Computed values

Q: What does DFT-r2SCAN give for Ca2NiSn2 [Pmmn]?
A: The density of states at the Fermi level is 0.47 per eV per atom.

Q: What does DFT-r2SCAN give for FrHgF5 [#74]?
A: The magnetization M is 0.01 μ_B/atom.

Task: estimate the DFT-r2SCAN result for MgCr2B6 [Immm].
Answer: avg. Bader charge (Mg) 1.69 e, avg. Bader charge (Cr) 0.93 e and avg. Bader charge (B) -0.59 e

Task: estimate the DFT-r2SCAN result for TmAgSe2 [#19] (remark: 4f levels left out).
Answer: slope of Eg versus pressure -47.5 meV/GPa, theoretical volume deformation potential of the band gap aV 2.83 eV, theoretical volume deformation potential of the minimum direct band gap 2.83 eV and modulus of hydrostatic compression 59.5 GPa

Task: estimate the r2SCAN+U shifted to the HSE06 gap result for α-lithium iron(III) phosphate.
Answer: optical absorption edge at 1 μm⁻¹ (direct transitions only) 4.00 eV, theoretical blueshift of the absorption onset from the bandgap 0.04 eV, optical absorption edge at 10 μm⁻¹ (direct transitions only) 4.24 eV, linear absorption coefficient (direct transitions, 589 nm) 0.00 per μm and maximum theoretical PV efficiency for a 0.5-micrometer-thick absorber (direct absorption only) 0.0 %

Q: What does DFT-r2SCAN give for MgPd4Sn3 [I4/mmm]?
A: The reflectance at a wavelength of 450 nm is 48 %, the reflectance at a wavelength of 550 nm is 56 %, the reflectance at a wavelength of 633 nm is 65 % and the reflectance at a wavelength of 650 nm is 68 %.

Task: estimate the r2SCAN with HSE06 band edges result for the point defect W_Si in sinoite (disilicon dinitride oxide).
Answer: free-to-bound emission linewidth at 300 K (electron capture in charge state +1) 0.75 eV

Task: estimate the DFT (LDA) result for TiSe2 (titanium diselenide) [#186] (-1.6% (0001) biaxial strain).
Answer: V/N 19.8 Å^3/atom
In the lab, unstrained TiSe2 (P-3m1) shows a volume of 21.60 Å³/atom (diffraction).

Q: What does DFT-r2SCAN give for VCoAl [#63]?
A: The absolute value of the nuclear quadrupole coupling constant of cobalt is 34.7 MHz, the highest Co NQR frequency is 7.37 MHz, the electric field gradient Vzz at Al is 0.65 ×10²¹ V/m², the asymmetry parameter η of the Al EFG tensor is 0.31, the absolute value of the nuclear quadrupole coupling constant of aluminum is 2.30 MHz and the highest Al NQR frequency is 0.679 MHz.

Q: What does DFT-r2SCAN give for Pa2ClF8 [#12]?
A: The formation energy per atom is -3.81 eV/atom.

Task: estimate the DFT-r2SCAN result for SrCu2Ga [R-3m].
Answer: root-mean-square displacement of Sr along one axis at 298 K 0.118 angstrom, root-mean-square displacement of Cu along one axis at 298 K 0.100 angstrom and root-mean-square displacement of Ga along one axis at 298 K 0.114 angstrom

Q: What does DFT-r2SCAN give for Cu2HgSiSe2S2 [#42] (at a temperature of 300 K)?
A: The 50% thermal conductivity accumulation frequency is 29 cm⁻¹ and the 90% thermal conductivity accumulation frequency is 90 cm⁻¹.

Task: estimate the r2SCAN+rVV10 result for BaSrMgS3 [#62].
Answer: valence-band separation Ev1 − Ev2 0.05 eV

Q: What does DFT-r2SCAN give for YAu3F12 [#167]?
A: The electron effective mass m* is 4.20 m_e.

Q: What does DFT-r2SCAN give for WCoPt [#44] (uniaxial strain ε = +1% along [010])?
A: The lowest optical-branch frequency at the BZ center (negative for an imaginary mode) is 118.4 cm⁻¹.

Q: What does r2SCAN + SOC give for K2PbZrS4 [P2/m]?
A: The Eg (r2SCAN+SOC) is 0.69 eV.

Q: What does DFT-PBEsol give for ordered Mg0.4Zn0.6S [#119]?
A: The formation energy per atom is -1.05 eV/atom.

Q: What does r2SCAN+rVV10 give for LiTl2AgSe2 [#72]?
A: The c-axis hole effective mass is 0.33 m_e, the mh* along b is 1.3 m_e and the a-axis hole effective mass is 1.5 m_e.

Task: estimate the r2SCAN+rVV10 shifted to the HSE06 gap result for C18H15Cl3O2 [P-1].
Answer: index of refraction at 49° to the a-axis for a wavelength of 589 nm 1.56, RI at 589 nm (13° from the c axis) 2.11 and n (λ = 589 nm, E at 22° to b) 2.17

Task: estimate the DFT-r2SCAN result for NaCl-type magnesium selenide.
Answer: theoretical min. direct gap 3.445 eV
In the lab, MgSe (zinc blende, F-43m) shows a band gap of 4.05 eV (300 K).

Q: What does r2SCAN+rVV10 give for NiTi2Te5 [P-3m1]?
A: The V/N is 26.0 Å^3/atom.

Q: What does DFT-HSE06 give for the point defect Va_Ga in GaAl2N3 [#9]?
A: The (−2/−3) charge transition level above the VBM is 2.99 eV and the (−2/−3) charge transition level below the CBM is 1.58 eV.

Q: What does Boltzmann equation in PET-MAD, on a structure that the potential relaxed and DFT didn't, with Sn's mass set to 72.6 give for CdSnAs2 [I-42d] (temperature: 300, grain: 50, mass of: Sn, mass: 72.6)?
A: The relative coherence contribution to the lattice thermal conductivity at 300 K (BTE, machine-learned potential, mass of one element modified) is 1.47 %, the 4ph share of the total scattering rate of heat-carrying phonons at 300 K (phonon BTE with an ML potential, mass substitution on one element) is 13.4 %, the κ-weighted median phonon MFP at 300 K with mass substitution on one element (Boltzmann transport, ML force field) is 333.2 nm, the lattice thermal conductivity along the a axis at 300 K from the Boltzmann transport equation using a machine learning interatomic potential, with the mass of one element altered is 8.90 W/mK, the b-axis lattice thermal conductivity κ_lat at 300 K with mass substitution on one element (machine-learned interatomic potential, phonon BTE) is 8.90 W/mK and the MLIP-based κph parallel to c at 300 K from the Peierls–Boltzmann equation, with one element assigned a different atomic mass is 9.07 W/mK.

Task: estimate the DFT-r2SCAN result for La2AlRhO6 [#225].
Answer: highest O NQR frequency 1.29 MHz